{"compound": "hexagonal WO3", "space_group": "P6/mmm", "method": "r2SCAN meta-GGA", "cell length a [angstrom]": 7.381, "unit-cell edge length c [angstrom]": 3.797, "mass density [g/cc]": 6.446, "mean nearest-neighbor separation [angstrom]": 1.900, "avg. distance from O to its 2 NNs [angstrom]": 1.900, "expt.": "a = 7.298, c = 3.899 Å (powder, diffraction); WO3 (P21/c): density = 7.16 g/cm³ (specific gravity)"}
{"compound": "Gd2Si2O7", "space_group": "C2/m", "system": "T = 600 K", "method": "r2SCAN meta-GGA", "cubic anharmonic force as a percentage of the harmonic force at classical thermal displacements": 19, "four-phonon percentage of the total scattering rate of heat-carrying phonons": 25, "percentage contribution of tunneling to thermal conductivity": 15}
{"compound": "FeCr2O4", "space_group": "Fd-3m", "method": "vdW-DF2", "spin magnetic moment of Fe [Bohr magnetons]": 3.13, "spin magnetic moment of Cr [Bohr magnetons]": 2.42}
{"compound": "BaHgSbH", "space_group": "P3m1", "method": "r2SCAN+rVV10", "Vzz at the Ba nucleus [×10²¹ V/m²]": 5.69, "(Vxx − Vyy)/Vzz at the Ba site": 0.00, "abs(CQ) for Ba [MHz]": 32.5, "highest zero-field quadrupole resonance frequency of the Ba nuclei [MHz]": 16.2, "Vzz at the Sb nucleus [×10²¹ V/m²]": -23.1, "(Vxx − Vyy)/Vzz at the Sb site": 0.00}
{"compound": "MgHfBi", "space_group": "P4/nmm", "system": "(100) slab, 4.3 Å thick", "method": "HISS+SOC", "density of states within about 0.2 eV of the Fermi energy [states/eV per atom]": 0.776}
{"compound": "Ta3Nb4Mn", "space_group": "P4/mmm", "method": "r2SCAN meta-GGA", "average Ta Bader charge [e]": -0.10, "average Nb Bader charge [e]": 0.18, "average Mn Bader charge [e]": -0.42}
{"compound": "NiAs-type TiSb", "system": "spin polarization neglected", "method": "r2SCAN meta-GGA", "mass density [g/cc]": 6.39, "E_coh [eV atom⁻¹]": 4.18, "DOS at the Fermi level [per eV per atom]": 0.829}
{"compound": "La2MnRh3Ge4", "space_group": "P-4m2", "system": "V(Mn)^0, at the Mn-rich extreme", "method": "r2SCAN meta-GGA", "E_f [eV]": 1.03}
{"compound": "Na5Nb2F13", "space_group": "C2/m", "method": "r2SCAN meta-GGA", "nearest-neighbour Nb–F distance [angstrom]": 2.01, "nearest-neighbour Na–F distance [angstrom]": 2.28}
{"compound": "ScAlO3", "space_group": "R-3", "method": "HSE06 hybrid DFT", "theoretical band gap [eV]": 6.37}
{"compound": "ordered FrBr0.4Cl0.6", "space_group": "C2/m", "method": "r2SCAN+rVV10", "E_above_hull [meV atom⁻¹]": 81, "mass density [g/cc]": 4.95, "ΔEf with SOC [eV atom⁻¹]": -2.077}
{"compound": "ordered ZnSe0.5S0.5", "space_group": "Pna21", "method": "HSE06 hybrid DFT", "net spin moment [Bohr magnetons per atom]": 0.00}